## MgNiRhAl in No. 216
r2SCAN meta-GGA results
mean atomic volume: 13.2 Å3/atom

## AgCu3Ga4Te8 in No. 1
r²SCAN+rVV10 results
mean atomic volume: 27.7 Å3/atom

## AgTiSnS4 in No. 74, uniaxially strained by -2% along [001]
r2SCAN meta-GGA results
mean atomic volume: 21.2 Å3/atom

## MgFeV4O12 in No. 10
r²SCAN+U results
mean atomic volume: 11.3 Å3/atom

## Sr9Bi3N2 in P-3m1
r²SCAN+rVV10 results
mean atomic volume: 31.2 Å3/atom

## ordered PbS0.25Se0.5Te0.25 in No. 10
r2SCAN meta-GGA results
mean atomic volume: 30.1 Å3/atom

## Mg2V2O7 in P-1
HISS results
mean atomic volume: 12.0 Å3/atom
expt.: volume 12.13 Å³/atom (diffraction)

## Au3VSe4 in P-43m
DFT (PBEsol) results
mean atomic volume: 26.3 Å3/atom

## CsTlVF2Br4 in No. 119
SevenNet-0 (machine-learned potential) results
mean atomic volume: 32.0 Å3/atom

## CdTiSeO6 in P312
LDA+U results
mean atomic volume: 11.1 Å3/atom

## SrIn2Ga in No. 129
r2SCAN meta-GGA results
mean atomic volume: 27.6 Å3/atom

## Fe2Sn in P63/mmc
MACE-MPA-0 (machine-learned potential) results
mean atomic volume: 14.8 Å3/atom
expt.: volume 13.45 Å³/atom (diffraction)